Calculated properties

Compound & Space group & Theory & Cell parameter a [angstrom] & Volumetric mass density [g/cc] & ⟨d$_{NN}$⟩ [angstrom] & Average distance from Y to its 12 nearest neighbors [angstrom] & lab value \\
\hline
AuCu3-type Sn$_{3}$Y & Pm-3m & PBEsol & 4.645 & 7.372 & 3.285 & 3.285 & a = 4.667 Å (experimental value quoted from Kawashima et al.) \\